First-principles data

We ran DFT-r2SCAN on ErMgGa in P-62m, #189 and found that its density is 6.65 g cm⁻³, its energy relative to the most stable decomposition products is -46 meV/atom and its electronic DOS g(EF) is 0.11 per eV per atom. When hcp rhenium in P63/mmc, #194 (at 6 GPa) is calculated with EAM (force field), the lowest optical phonon frequency at Γ (imaginary shown as negative) is 126.7 cm^-1. When MnTiF6 in R-3 is calculated with r2SCAN+U, the formation enthalpy is -3.41 eV atom⁻¹. We ran r2SCAN+rVV10 on K3Au3As2 in R-3m, #166 and found that its net magnetic moment μ is 0.00 μB per atom. We ran DFT-r2SCAN on Ga16O23 in R-3m, #166 and found that its cell volume per atom is 10.5 Å³ per atom. When Nb(BO3)(TeO3) in P21 is calculated with DFT-HSE06, the calculated lowest direct bandgap is 4.63 eV, the density is 3.99 g cm⁻³ and the energy relative to the most stable decomposition products is 29 meV/atom. When hexagonal close-packed titanium (-1.2% biaxial strain in the (0001) plane) is calculated with spline MEAM (force field), the cell volume per atom is 17.1 Å³ per atom. In the lab, unstrained Ti (P63/mmc) shows a volume of 17.64 Å³/atom (diffraction). When AgAsSe in P-3m1, #164 is calculated with r2SCAN+rVV10, the calculated band gap is 0.00 eV. When PbO2 in P-62c is calculated with DFT-PBE, the cell volume per atom is 15.0 Å³ per atom. Experimentally, PbO2 (P42/mnm) has a volume of 13.88 Å³/atom (diffraction). We ran DFT-r2SCAN on LiRhTe4 in P21/c and found that its density is 6.90 g cm⁻³, its energy relative to the most stable decomposition products is 17 meV/atom, its cohesive energy is 3.21 eV atom⁻¹ and its electronic DOS g(EF) is 0.12 per eV per atom. When MnCoRh2 in Fm-3m is calculated with DFT-r2SCAN (remark: the magnetic order is undecided), the largest atom-resolved magnetic moment is 3.78 μB, the magnetization is 0.14 T, the Fermi-level spin polarization magnitude is 71 % and the E(lowest non-FM order) − E(FM) is -65 meV per magnetic atom. When BaNiAs in P-6m2 is calculated with r2SCAN+rVV10, the formation enthalpy is -0.82 eV atom⁻¹.